compound, symmetry, measured, method, ΔEf [eV atom⁻¹]
Pt3V4Ti, "Cmmm, orthorhombic", -, DFT-r2SCAN, -0.5
Sc4PdIn3, P4/mmm, -, DFT-PBEsol, -0.6
D023 HfAl3, I4/mmm, "formation enthalpy -148 kJ/mol (at 300 K, by direct drop calorimetry)", "r2SCAN, corrected for spin-orbit coupling", -0.4
SrMnC2O6, "P2_1, monoclinic", -, r2SCAN+U, -2.2
PdNb6Ta, "Pm-3, cubic", -, MACE-MPA-0 (machine-learned potential), -0.1
Ag3LaF12, "R-3c, rhombohedral", -, DFT-r2SCAN, -2.0
InCd2Pd, "P6_3/mmc, hexagonal", -, DFT-r2SCAN, -0.3
cubic perovskite TiSrO3, -, formation enthalpy -1672.4 kJ/mol (298 K), DFT-r2SCAN, -3.4